We ran PBEsol on Lu2BiAsO8 [C2] and found that its lowest ω_opt(Γ) (< 0 if imaginary) is 69.77 cm^-1, its average ε∞ is 5.350 and its mean long-wavelength refractive index is 2.313.
When ordered Mg₁.₅Zn₀.₅Au [P4/mmm] is calculated with PET-OMAD-S (machine-learned potential), the lowest ω_opt(Γ) (< 0 if imaginary) is 60.64 cm^-1.
We ran r²SCAN on Nb₆As₅P [P6̄2m] and found that its lowest ω_opt(Γ) (< 0 if imaginary) is 139.3 cm^-1.
In experiments on unstrained LiIO3 (P63), the thermal conductivity is 1.27 W/(m K) (in the basal plane, 298 K). In experiments on unstrained LiIO3 (α, P63), the thermal conductivity is 1.27 W/(m K) (single crystal, in the basal plane) and the thermal conductivity is 0.65 W/(m K) (single crystal, along c). We ran PET-OMAD-S+D3(BJ) (machine-learned potential) on hexagonal LiIO₃ ((0001) in-plane biaxial strain of +0.8%) and found that its lowest ω_opt(Γ) (< 0 if imaginary) is 137.8 cm^-1, its isotropic average of the lattice thermal conductivity tensor at 300 K is 3.261 W/m-K, its 300 K lattice thermal conductivity (LTC) transverse to the c axis is 2.908 W/m-K, its c-axis component of the lattice thermal conductivity tensor at 300 K is 3.967 W/m-K and its lattice thermal conductivity (κxx + κyy + κzz)/3 at 300 K with one isotope per element is 3.266 W/m-K.
We ran HSE06 on Cr2AlB [P63/mmc] (+1.6% uniaxial strain along [11-20], other dimensions held) and found that its lowest ω_opt(Γ) (< 0 if imaginary) is 137.8 cm^-1.
When intermetallic MgPtCuTl [F4̄3m] is calculated with PET-OMAD-S (machine-learned potential), the lowest ω_opt(Γ) (< 0 if imaginary) is 71.49 cm^-1.
When Ta2WGeSi5 [C2] is calculated with PET-OMat-S (machine-learned potential), the lowest ω_opt(Γ) (< 0 if imaginary) is 116.9 cm^-1.
We ran PET-MAD-S 1.6 (machine-learned potential) on Ba2GaBi2 [Cmc21] and found that its lowest ω_opt(Γ) (< 0 if imaginary) is 22.62 cm^-1.
We ran PBEsol on WRhPtNi [I-4m2] and found that its lowest ω_opt(Γ) (< 0 if imaginary) is 134.7 cm^-1, its ρph(300 K) in the ab plane is 13.20 μΩ cm, its c-axis resistivity due to electron-phonon scattering at 300 K is 11.06 μΩ cm, its electron-phonon coupling constant λ is 0.271 and its 300 K electron mean free path is 8.868 nm.
We ran PBEsol on Ti₃VC₂Sb₂ [P3m1] and found that its lowest ω_opt(Γ) (< 0 if imaginary) is 84.43 cm^-1, its ρph(300 K) in the ab plane is 15.69 μΩ cm, its c-axis resistivity due to electron-phonon scattering at 300 K is 45.46 μΩ cm, its electron-phonon coupling constant λ is 0.334 and its 300 K electron mean free path is 6.875 nm.
When RbKP₂F₈ [C2] is calculated with PET-MAD-S 1.6 (machine-learned potential), the lowest ω_opt(Γ) (< 0 if imaginary) is 41.99 cm^-1.
We ran rVV10 on BiSb₃S₄Te₂ [Cm] (uniaxially strained by +2% along [010], zero transverse strain) and found that its lowest ω_opt(Γ) (< 0 if imaginary) is -43.66 cm^-1.
When MgAl₂Se₄ (magnesium aluminum selenide) [I4̄2m] is calculated with PET-OMAD-S (machine-learned potential), the lowest ω_opt(Γ) (< 0 if imaginary) is 84.59 cm^-1.
When RbLaO₂ (rubidium lanthanum oxide) [P6₃/mmc] is calculated with MACE-MPA-0 (machine-learned potential), the lowest ω_opt(Γ) (< 0 if imaginary) is 37.18 cm^-1.
We ran EAM (force field) on Ni2CuAl5 [R3m] (remark: doubtful: it relaxed to a cell whose proportions differ from the given one's by over 8%) and found that its lowest ω_opt(Γ) (< 0 if imaginary) is 42.58 cm^-1.
As measured, unstrained CaWO4 (I41/a) has an electronic permittivity of 3.5 (single crystal, along c) and a refractive index of 1.92 (at 430 nm). We ran r²SCAN on CaWO4 [I41/a] (+0.75% shear strain between [001] and [110]) and found that its lowest ω_opt(Γ) (< 0 if imaginary) is 84.80 cm^-1, its average ε∞ is 3.606 and its mean long-wavelength refractive index is 1.899.